DFT results

compound; space group; system; measured; theory; calculated band gap [eV]
SrCd2P2; P-3m1; -; band gap = 1.29 eV (a direct gap, at 298 K, by photoluminescence, on a powder); an optimally tuned hybrid with spin-orbit coupling; 1.44
Si5C3Ge2; I-4m2; biaxially strained by +0.8% in the (001) plane; -; PBE+SOC; 0.00
MgBe2H6; C2/m; -; -; r²SCANh; 5.53
SrGaSiH; P3m1; -2% biaxial strain in the (0001) plane; -; PBE0@PBE; 1.56
rutile SnO2; P42/mnm; -; band gap = 3.6 eV (n-type); an optimally tuned hybrid with spin-orbit coupling; 3.65
MgCdO2; R-3m; -; -; LDA; 1.35
CeGaSbO6; P312; -; -; HSE06; 3.39
Lu2TiWO8; P2; -; -; r²SCANh; 4.25
CsBe3SeI5; C222_1; -; -; r²SCAN+rVV10; 3.90
LuPaO4; P4/mmm; -; -; DD-r²SCANH with spin-orbit coupling; 4.40
ZnSnN2; Pmc2_1; -; -; HSE06; 1.30
BeHCl; C222_1; -; -; HSE06; 6.77